Calculated properties

V5CrFe2 (space group I4/mmm); r2SCAN; computed band gap 0.00 eV
RuO4 (space group C2/c, no. 15); DD-PBE0; computed band gap 5.55 eV
AlB3Sb3As (space group Cm); HSE06; computed band gap 0.49 eV
ThMnPo3 (space group Cmcm); HSE06; computed band gap 0.45 eV
Al4P3Sb (space group R3m); rev-vdW-DF2; computed band gap 0.18 eV
DyH3 (space group P-3c1, no. 165); HSE06 (remark: 4f levels left out); computed band gap 0.22 eV
BaMgH3F (space group Pnma); r2SCAN0; computed band gap 5.24 eV
MgGaON (space group Pca2_1, no. 29); r2SCAN; computed band gap 2.64 eV
AgAlBr4 (space group P-42c, no. 112); HSE06; computed band gap 4.37 eV
FrBaNbS4 (space group P2_1/m, no. 11); HSE06; computed band gap 3.19 eV
Cs2NaGaH6 (space group Fm-3m, no. 225), lattice fixed to that of Cs2NaInH6; LDA; computed band gap 0.72 eV
Ba3Ca4H12Cl2 (space group P-6, no. 174); HSE06; computed band gap 4.17 eV
HgIn2Se4 (space group P-42m); HSE06; computed band gap 1.51 eV [measured: HgIn2Se4 (I-4): band gap = 1.45 eV]
Rh3Cu7 (space group C2/m, no. 12); r2SCAN; computed band gap 0.00 eV
Ca2Ga2Se5 (space group P-3m1); GW (G0W0 from r2SCAN); computed band gap 1.39 eV
MgInAlS4 (space group I-4); HSE06; computed band gap 3.57 eV
CsCuF6 (space group R-3, no. 148); r2SCAN; computed band gap 1.31 eV
SiO2 (space group C222_1, no. 20), +3% axial strain in the [001] direction; PBEsol0; computed band gap 8.11 eV [measured: unstrained SiO2 (quartz, P3121): band gap = 9.0 eV (approximate)]
A-type Y2O3, -2% axial strain in the [11-20] direction; r2SCAN; computed band gap 4.71 eV [measured: unstrained Y2O3 (Ia-3): band gap = 5.6 eV (approximate value)]
α-LiFeO2-type LiInO2; HSE06; computed band gap 3.39 eV [measured: optical gap = 4.0 eV (from a Tauc plot, at an unstated temperature, by diffuse reflectance, on a powder)]
Ba2ZnTaO6 (space group Fm-3m); HSE06; computed band gap 0.00 eV
Sn4CGe3 (space group P3m1, no. 156), +5.4% shear deformation between [0001] and [1-100]; HISS; computed band gap 0.00 eV
Na3Li2RuO6 (space group C2/m, no. 12); HSE06; computed band gap 0.96 eV
CuAgAu2 (space group P4/mmm, no. 123); HSE06; computed band gap 0.00 eV
Mo2RuRh3Si2 (space group I4mm, no. 107); v2-sregTM; computed band gap 0.00 eV
La6CoSn2 (space group P-62m, no. 189), (0001) biaxial strain, ε = -0.75%; HSE06; computed band gap 0.00 eV
Ca3As2P (space group P-62m, no. 189); HSE06; computed band gap 0.47 eV
ordered In0.5Ga0.5As (space group I-42d, no. 122); DD-r2SCANH with spin-orbit coupling; computed band gap 0.66 eV [measured: In0.5Ga0.5As (alloy, F-43m): band gap = 0.72 eV (polycrystal, 300 K, direct, n = 5e16 to 2.5e18 cm-3, photoconductivity)]
Cu5Ge (space group C2/m, no. 12), -3.6% biaxial strain parallel to (100), zero out-of-plane strain; r2SCAN; computed band gap 0.00 eV
CuTeF6 (space group Fm-3m); r2SCAN; computed band gap 0.00 eV
B3AsO6 (space group R3, no. 146); HSE06; computed band gap 6.84 eV
Mg3ZnSe2Te2 (space group Amm2, no. 38); MN15-L; computed band gap 2.02 eV